Simulation summary

| compound | space group | functional | result | measured |
|---|---|---|---|---|
| Cs₃Cd₂GeCl₉ | P3̄m1, trigonal | r2SCAN+rVV10 shifted to the HSE06 gap | RI (long-wavelength limit) 1.92; electronic part of the relative permittivity (εel) 3.69; optical constant n at 589 nm 2.00; double refraction at long wavelengths 0.001; birefringence at 589 nm 0.000; photon energy at which the direct absorption coefficient reaches 1 μm⁻¹ 3.59 eV | - |
| LiBaCeSe3 | Cmcm | r2SCAN+rVV10 shifted to the HSE06 gap | RI (long-wavelength limit) 2.18; electronic part of the relative permittivity (εel) 4.75; optical constant n at 589 nm 2.25; double refraction at long wavelengths 0.061; birefringence at 589 nm 0.069; photon energy at which the direct absorption coefficient reaches 1 μm⁻¹ 3.64 eV | - |
| MgGeF₄ | C2, monoclinic | r2SCAN+rVV10 shifted to the HSE06 gap | RI (long-wavelength limit) 1.57; electronic part of the relative permittivity (εel) 2.46; optical constant n at 589 nm 1.59; double refraction at long wavelengths 0.064; birefringence at 589 nm 0.077; Abbe no. 36 | - |
| Cs₂Cu₂NpSe₄ | C2/m, monoclinic | r2SCAN+rVV10 shifted to the HSE06 gap | RI (long-wavelength limit) 2.57; electronic part of the relative permittivity (εel) 6.60; optical constant n at 589 nm 3.13; double refraction at long wavelengths 0.450; birefringence at 589 nm 1.280; photon energy at which the direct absorption coefficient reaches 1 μm⁻¹ 1.57 eV | - |
| CsHP₂O₆ | P1̄, triclinic | r2SCAN shifted to the HSE06 gap | RI (long-wavelength limit) 1.52; electronic part of the relative permittivity (εel) 2.33; optical constant n at 589 nm 1.53; double refraction at long wavelengths 0.058; birefringence at 589 nm 0.059; Abbe no. 80 | - |
| HgPuCl6 | C2/m | r2SCAN+rVV10 shifted to the HSE06 gap | RI (long-wavelength limit) 2.00; electronic part of the relative permittivity (εel) 4.02; optical constant n at 589 nm 2.16; double refraction at long wavelengths 0.141; birefringence at 589 nm 0.279; photon energy at which the direct absorption coefficient reaches 1 μm⁻¹ 2.25 eV | - |
| Ga₂AlCrO₆ | R3, rhombohedral | r2SCAN+U shifted to the HSE06 gap | RI (long-wavelength limit) 1.94; electronic part of the relative permittivity (εel) 3.75; optical constant n at 589 nm 1.97; double refraction at long wavelengths 0.021; birefringence at 589 nm 0.022; Abbe no. 47 | - |
| KScTeSe | R3m | r2SCAN+rVV10 shifted to the HSE06 gap | RI (long-wavelength limit) 2.55; electronic part of the relative permittivity (εel) 6.51; optical constant n at 589 nm 2.95; double refraction at long wavelengths 0.248; birefringence at 589 nm 0.552; photon energy at which the direct absorption coefficient reaches 1 μm⁻¹ 2.37 eV | - |
| Cs₆Ho₂₁S₃₄Cl | C2/m, monoclinic | r2SCAN+rVV10 shifted to the HSE06 gap | RI (long-wavelength limit) 2.26; electronic part of the relative permittivity (εel) 5.13; optical constant n at 589 nm 2.39; double refraction at long wavelengths 0.009; birefringence at 589 nm 0.012; Abbe no. 13 | - |
| Fe2Ge3O8 | C2/m | r2SCAN+U shifted to the HSE06 gap | RI (long-wavelength limit) 1.92; electronic part of the relative permittivity (εel) 3.69; optical constant n at 589 nm 1.96; double refraction at long wavelengths 0.032; birefringence at 589 nm 0.034; photon energy at which the direct absorption coefficient reaches 1 μm⁻¹ 3.84 eV | - |
| K₄Fe₄(PO₄)₅ | Cc, monoclinic | r2SCAN+U shifted to the HSE06 gap | RI (long-wavelength limit) 1.74; electronic part of the relative permittivity (εel) 3.03; optical constant n at 589 nm 1.77; double refraction at long wavelengths 0.025; birefringence at 589 nm 0.057; photon energy at which the direct absorption coefficient reaches 1 μm⁻¹ 1.25 eV | - |
| rubidium lead triiodide | Pnma, orthorhombic | r2SCAN+rVV10 shifted to the HSE06 gap | RI (long-wavelength limit) 2.21; electronic part of the relative permittivity (εel) 4.90; optical constant n at 589 nm 2.36; double refraction at long wavelengths 0.067; birefringence at 589 nm 0.085; Abbe no. 11 | RbPbI3 (Pnma): electronic permittivity = 4.82 (film, refractive index from interference) |
| Sc₂Zr₂O₇ | C2/m, monoclinic | r2SCAN shifted to the HSE06 gap | RI (long-wavelength limit) 1.91; electronic part of the relative permittivity (εel) 3.64; optical constant n at 589 nm 1.94; double refraction at long wavelengths 0.043; birefringence at 589 nm 0.046; Abbe no. 39 | - |
| Ca₄MgSi₂N₆ | Fddd, orthorhombic | r2SCAN shifted to the HSE06 gap | RI (long-wavelength limit) 2.13; electronic part of the relative permittivity (εel) 4.52; optical constant n at 589 nm 2.20; double refraction at long wavelengths 0.018; birefringence at 589 nm 0.029; Abbe no. 22 | - |
| C₁₂H₁₄BiBr₅N₂ | P2₁, monoclinic | r2SCAN+rVV10 shifted to the HSE06 gap | RI (long-wavelength limit) 1.99; electronic part of the relative permittivity (εel) 3.96; optical constant n at 589 nm 2.16; double refraction at long wavelengths 0.210; birefringence at 589 nm 0.328; photon energy at which the direct absorption coefficient reaches 1 μm⁻¹ 2.52 eV | - |
| 2H-WS2 | P63/mmc | r2SCAN+rVV10 shifted to the HSE06 gap | RI (long-wavelength limit) 3.28; electronic part of the relative permittivity (εel) 10.7; optical constant n at 589 nm 3.84; double refraction at long wavelengths 0.722; birefringence at 589 nm 1.282; photon energy at which the direct absorption coefficient reaches 1 μm⁻¹ 2.30 eV | refractive index = 3.75 (at 1550 nm, in the basal plane, spectroscopic ellipsometry), size of the birefringence = 1.31 (roughly, optically negative, for light of 1,550 nm, by spectroscopic ellipsometry, on exfoliated multilayer flakes); WS2 (3R, R3m): electronic permittivity = 6.8 (along c, 77 K, derived from reflectance at 0.83 um, liquid-nitrogen temperature) |